DFT results

r2SCAN+rVV10 predicts that C₁₅H₁₅ClN₂O₃ in P1̄ has a distance to the convex hull of 203 meV per atom, a cohesive energy per atom of 4.97 eV atom⁻¹ and a density of 1.48 g/cm^3. r2SCAN+rVV10 gives Bi₂AcNa₃S₆ in C2/m a distance to the convex hull of 0.0 meV per atom, a cohesive energy per atom of 3.87 eV atom⁻¹, a density of 5.09 g/cm^3 and a heat of formation with spin-orbit effects included of -1.239 eV atom⁻¹. r2SCAN+rVV10 predicts that CuPt-ordered In₂AsP has a distance to the convex hull of 6 meV per atom, a cohesive energy per atom of 3.33 eV atom⁻¹ and a density of 5.20 g/cm^3. DFT (r2SCAN) gives W₃ZrCs₂O₁₂ in C2 a distance to the convex hull of 0.0 meV per atom, a cohesive energy per atom of 6.25 eV atom⁻¹, a density of 6.32 g/cm^3 and a heat of formation with spin-orbit effects included of -2.628 eV atom⁻¹. When UK2F6 (P-62m) is measured, the density is 5.123 g/cm³ (β1, single crystal, calculated from X-ray cell, X-ray diffraction). r2SCAN+U predicts that β1-UK₂F₆ has a distance to the convex hull of 0.0 meV per atom and a density of 5.18 g/cm^3. r2SCAN+rVV10 gives C₁₉H₁₃BrO₂ in P2₁ a distance to the convex hull of 194 meV per atom, a cohesive energy per atom of 5.35 eV atom⁻¹ and a density of 1.66 g/cm^3. As measured, Cd4GeS6 (Cc) has a density of 4.7 g/cm³ (monoclinic). DFT (r2SCAN) gives Cd₄GeS₆ in Cc a distance to the convex hull of 1 meV per atom, a cohesive energy per atom of 3.05 eV atom⁻¹ and a density of 4.53 g/cm^3. As measured, I2O5 (P21/c) has a density of 4.98 g/cm³ (298 K) and a formation enthalpy of -158.1 kJ/mol. DFT (r2SCAN) predicts that I₂O₅ in P2₁/c has a distance to the convex hull of 0.0 meV per atom, a cohesive energy per atom of 2.61 eV atom⁻¹, a density of 5.04 g/cm^3 and a heat of formation with spin-orbit effects included of -0.203 eV atom⁻¹. r2SCAN+U+rVV10 gives Cs3TiCl6 in C2/c a distance to the convex hull of 0.0 meV per atom and a density of 3.41 g/cm^3. DFT (r2SCAN) predicts that FrSiH3 in Pnma has a distance to the convex hull of 19 meV per atom, a density of 3.78 g/cm^3 and a heat of formation with spin-orbit effects included of -0.179 eV atom⁻¹. DFT (r2SCAN) gives Al₃AgCs₂F₁₂ in R3̄m a distance to the convex hull of 0.0 meV per atom, a cohesive energy per atom of 4.87 eV atom⁻¹ and a density of 4.28 g/cm^3. r2SCAN+rVV10 predicts that PuCl₆ in R3̄ has a distance to the convex hull of 157 meV per atom, a cohesive energy per atom of 3.09 eV atom⁻¹, a density of 3.88 g/cm^3 and a heat of formation with spin-orbit effects included of -1.475 eV atom⁻¹. DFT (r2SCAN) gives IrCa₂Sr₂O₆ in C2 a distance to the convex hull of 21 meV per atom, a cohesive energy per atom of 5.47 eV atom⁻¹, a density of 5.95 g/cm^3 and a heat of formation with spin-orbit effects included of -2.585 eV atom⁻¹. r2SCAN+U gives K2Mn2Si3O9 in Pc a distance to the convex hull of 0.0 meV per atom and a density of 3.06 g/cm^3. DFT (r2SCAN) predicts that OsNaKO₄ in I4̄ has a distance to the convex hull of 98 meV per atom, a cohesive energy per atom of 4.51 eV atom⁻¹, a density of 3.90 g/cm^3 and a heat of formation with spin-orbit effects included of -1.457 eV atom⁻¹. r2SCAN+rVV10 predicts that C6H5Cl2N in P21/c has a distance to the convex hull of 274 meV per atom, a cohesive energy per atom of 4.79 eV atom⁻¹ and a density of 1.70 g/cm^3. r2SCAN+rVV10 gives C₁₅H₁₁CuN₁₁ in P1̄ a distance to the convex hull of 294 meV per atom, a cohesive energy per atom of 5.09 eV atom⁻¹ and a density of 1.74 g/cm^3. DFT (r2SCAN) gives CrLiNa₂H₆ in Fm3̄m a distance to the convex hull of 0.0 meV per atom, a cohesive energy per atom of 2.43 eV atom⁻¹ and a density of 1.89 g/cm^3. DFT (r2SCAN) gives RhInMgO₄ in P4₁22 a distance to the convex hull of 18 meV per atom, a cohesive energy per atom of 4.80 eV atom⁻¹ and a density of 6.11 g/cm^3. r2SCAN+U predicts that Cs2KCeF6 in Fm-3m has a distance to the convex hull of 12 meV per atom and a density of 4.12 g/cm^3. r2SCAN+rVV10 gives Cs₂SHI in P2₁/m a distance to the convex hull of 17 meV per atom, a cohesive energy per atom of 2.97 eV atom⁻¹, a density of 4.13 g/cm^3 and a heat of formation with spin-orbit effects included of -1.282 eV atom⁻¹. DFT (r2SCAN) predicts that PtSrO₃ in P6₃mc has a distance to the convex hull of 67 meV per atom, a cohesive energy per atom of 4.85 eV atom⁻¹, a density of 7.57 g/cm^3 and a heat of formation with spin-orbit effects included of -1.669 eV atom⁻¹. r2SCAN+rVV10 predicts that ThCuRbTe₃ in Cmcm has a distance to the convex hull of 0.0 meV per atom, a cohesive energy per atom of 4.30 eV atom⁻¹, a density of 6.21 g/cm^3 and a heat of formation with spin-orbit effects included of -1.156 eV atom⁻¹. r2SCAN+rVV10 predicts that NpLa₃Rb₃S₈ in R3̄m has a distance to the convex hull of 42 meV per atom, a cohesive energy per atom of 5.08 eV atom⁻¹, a density of 4.07 g/cm^3 and a heat of formation with spin-orbit effects included of -2.110 eV atom⁻¹. Measurements on TiBa2Si2O8 (P4bm) find a density of 4.45 g/cm³ (fresnoite, single crystal, synthetic). DFT (r2SCAN) predicts that fresnoite (TiBa₂Si₂O₈) has a distance to the convex hull of 0.0 meV per atom, a cohesive energy per atom of 6.43 eV atom⁻¹ and a density of 4.41 g/cm^3. DFT (r2SCAN) predicts that TiPO₄F in C2/c has a distance to the convex hull of 0.0 meV per atom, a cohesive energy per atom of 5.85 eV atom⁻¹ and a density of 3.21 g/cm^3. r2SCAN+rVV10 gives Ce2NSBr2 in Pmc21 a distance to the convex hull of 112 meV per atom, a cohesive energy per atom of 5.30 eV atom⁻¹ and a density of 5.30 g/cm^3. r2SCAN+U gives Pu₃NaCs₄O₁₂ in I4/m a distance to the convex hull of 8 meV per atom and a density of 7.11 g/cm^3. r2SCAN+rVV10 gives GaAgBa₂S₄ in P2₁/c a distance to the convex hull of 0.0 meV per atom, a cohesive energy per atom of 4.46 eV atom⁻¹ and a density of 4.73 g/cm^3. DFT (r2SCAN) gives Y(CO₃)(OH) in P2₁2₁2₁ a distance to the convex hull of 0.0 meV per atom, a cohesive energy per atom of 5.97 eV atom⁻¹ and a density of 3.87 g/cm^3. In the lab, B2O3 (amorphous) shows a density of 1.84 g/cm³ (commercial glass, from specific gravity). In the lab, B2O3 (phase not stated) shows a cohesive energy of 6.467 eV per atom (heats of formation). DFT (r2SCAN) predicts that B₂O₃ in P2₁2₁2₁ has a distance to the convex hull of 65 meV per atom, a cohesive energy per atom of 6.66 eV atom⁻¹ and a density of 3.23 g/cm^3. r2SCAN+rVV10 gives CuC₁₀N₃H₉Cl₂ in C2 a distance to the convex hull of 228 meV per atom, a cohesive energy per atom of 4.90 eV atom⁻¹ and a density of 1.90 g/cm^3.